DFT results

When a free-standing 2D crystal of In<sub>3</sub>AlGa<sub>2</sub>S<sub>3</sub>Se<sub>3</sub> [Cm] (1-layer slab) is calculated with PBEsol+D3 (remark: doubtful), the surface electron affinity is 4.18 eV.
When Ga2O3 (C2/m) is measured, the surface electron affinity is 4 eV. We ran revTPSS on a corundum-type Ga<sub>2</sub>O<sub>3</sub>(0001) slab (6.8 Å thick) and found that its surface electron affinity is 4.13 eV.
We ran r²SCAN+rVV10 on a free-standing 2D crystal of Mg<sub>3</sub>ICl<sub>5</sub> [P31m] (2-layer stack) and found that its surface electron affinity is 1.89 eV.
We ran DFT-PBEsol on a CaF<sub>2</sub>(0 0 1) slab [Pnma] (13.9 Å thick) and found that its surface electron affinity is 1.13 eV.
As measured, SiO2 (amorphous) has a surface electron affinity of 0.9 eV (298 K). We ran DFT-PBEsol on the (1 0 0) surface plane of low cristobalite (SiO<sub>2</sub>) (5.0 Å thick) and found that its surface electron affinity is 2.83 eV.
Experimentally, BaTe (cubic, Fm-3m) has a surface electron affinity of 1.43 eV (298 K). We ran PBE+D3 on a rock-salt BaTe(1 1 0) slab [Fm-3m] (7.5 Å thick) and found that its surface electron affinity is 2.37 eV.
In experiments on GeSe (Pnma), the surface electron affinity is 4.27 eV (ionisation energy less the band gap). We ran HSE06@PBE on a sheet of α-GeSe [Pnma] (4 layers) and found that its surface electron affinity is 3.49 eV.
When the (11-20) surface of Zn5SeTe4 [R3m] (4.2 Å film) is calculated with DFT-PBEsol, the surface electron affinity is 3.03 eV.
When a sheet of InGaSeTe (two layers, turned 180°, Te over In) is calculated with PBE+D3(BJ) (remark: doubtful), the electron affinity is 4.58 eV.
When a sheet of BN is calculated with MS2, the electron affinity is 0.97 eV.